MEAM (force field) predicts that intermetallic MnFeCoNi2 (Pc) (2/2 superlattice) has a Hill-averaged shear modulus G_H of 68.78 GPa, a Young's modulus (Voigt–Reuss–Hill average) of 183.2 GPa, a Poisson's ratio ν_H in the Hill approximation of 0.331, a polycrystalline longitudinal sound velocity of 5.721 km/s, an isotropic aggregate V_S of 2.873 km/s and a Debye temperature (elastic) of 425.7 K.

GGA-PBE predicts that B19 MoIr (Pmma) has a density of states within about 0.2 eV of the Fermi energy of 0.698 states/eV per atom and an average Fermi velocity of 5.563 10⁵ m/s.

r2SCAN+rVV10 with independent particles and HSE06's gap, at long wavelengths gives SeO2 (P42/mbc) (gap: HSE06, wavelength: 589, thickness: 500) a static refractive index in the independent-particle approximation of 1.98 and a static birefringence Δn (IPA) of 0.093. Experimentally, it has a refractive index of 1.76 (at 589 nm) and a size of the birefringence of 0.03 (at 589 nm).

GGA-PBEsol gives intermetallic Li2CuAl2 (I41/amd) a volume per atom of 15.7 Å³ per atom.

HSE predicts that CsRbNa2H4 (Cmc21) has a calculated bandgap energy of 3.72 eV.

PBE0 predicts that MgB2O4 (C2) has an E_f of -2.58 eV atom⁻¹.

PET-MAD-S 1.6 (machine-learned potential) predicts that zinc-blende CdSe (F-43m) has a volume per atom of 28.9 Å³ per atom. As measured, CdSe (P63mc) has a volume of 28.05 Å³/atom (diffraction).

PET-OMat-S (machine-learned potential) predicts that TiWAlC (P63mc) has a C44 of 126.2 GPa, a Poisson's ratio ν_H in the Hill approximation of 0.232, a polycrystalline longitudinal sound velocity of 6.231 km/s, an isotropic aggregate V_S of 3.680 km/s and a Debye temperature (elastic) of 509.8 K.

r2SCAN+rVV10 predicts that the silver aluminum sulfide AgAlS2 (P3m1) has a volume per atom of 18.1 Å³ per atom. Experiment gives it a volume of 18.14 Å³/atom (diffraction).

GGA-PBE gives intermetallic Ti3Sn (Cmcm) a density ρ of 6.04 g/cm³, a decomposition energy (negative if stable) of -39 meV/atom, a cohesive energy E_c of 5.05 eV atom⁻¹ and a density of states at the Fermi level of 0.94 per eV per atom. Experiment gives Ti3Sn (P63/mmc) a density of 6 g/cm³.

MACE-MPA-0 (machine-learned potential) predicts that TiTaNbC3 (I4mm) has an E_f of -0.73 eV atom⁻¹.

r2SCAN+rVV10 gives the barium gold mercury antimonide Ba2AuHgSb2 (P-6m2) a volume per atom of 31.9 Å³ per atom.

r²SCAN gives AsI3 (R-3) an electron effective mass of 1.02 m_0.

r²SCAN predicts that the erbium platinum silicide ErPtSi (Pnma) has a v_F (rms) of 5.66 10⁵ m/s.

r²SCAN gives Li2NiCu3 (R-3m) a density ρ of 5.62 g/cm³, a cohesive energy E_c of 3.26 eV atom⁻¹ and a density of states at the Fermi level of 0.337 per eV per atom.

GGA-PBEsol predicts that Ba3NP (Pm-3m) has a Hill-averaged shear modulus G_H of 27.67 GPa, a Young's modulus (Voigt–Reuss–Hill average) of 68.36 GPa, a C11 of 93.91 GPa, a C12 of 17.64 GPa, a C44 of 22.27 GPa and a Poisson's ratio ν_H in the Hill approximation of 0.235.